Simulation summary

HgTeO$_3$ (P$\bar{1}$) | r²SCAN | volume: 16 Å³/atom
Cs3Re3S4I4 (Fm-3m), neutral Cs vacancy, Cs-rich | r2SCAN+rVV10 | formation energy E$_f$: 4.8 eV
Ca2FeReO6 (P21/c), (010) surface, ending in half a plane of O over half a plane of O, Ca, O, FeRe, O, Ca, 2 O, 2 O and Ca | r²SCAN | m$_{loc}$ of the uppermost Fe sites: 3.36 μ_B | m$_{loc}$ of the uppermost Re sites: 0.29 μ_B
LaIrP$_2$ (R$\bar{3}$m) | HSE | calculated band gap with SOC: 0.00 eV
Pm-3m YbIn(110) on P-3m1 Cs2PtC2(10-10) | r2SCAN+rVV10 with HSE06 band edges (remark: this method failed a lab check: a barrier's change between two metals on one substrate) | Schottky barrier height for electrons: 0.64 eV | Schottky barrier height for holes: 0.88 eV
SrMn$_4$S$_8$ (R$\bar{3}$m) | r²SCAN | elastic constant C$_{11}$: 82.2 GPa | elastic constant C$_{12}$: 38.9 GPa | elastic constant C$_{13}$: 16.7 GPa | elastic constant C$_{33}$: 54.1 GPa | elastic constant C$_{44}$: 12.8 GPa | elastic constant C$_{14}$: 0.6 GPa
C$_6$H$_{10}$N$_{22}$O$_4$ (P$\bar{1}$), at 3 GPa | r2SCAN+D3(BJ) (remark: without LO-TO splitting) | highest optical phonon frequency at Γ: 3561 cm^-1; vs expt.: C6H10N22O4 (P-1) at ambient pressure: highest zone-centre phonon = 3417 cm⁻¹ (infrared)
Sr$_6$NiIr (C2/m) | r2SCAN+rVV10 (remark: metallic, and in good metals electrons carry most of the heat) | B/G: 1.55 | longitudinal speed of sound: 2.89 km/s | shear wave velocity: 1.70 km/s | average acoustic velocity: 1.89 km/s | T$_D$: 163 K | lower limit of lattice thermal conductivity: 0.30 W m⁻¹ K⁻¹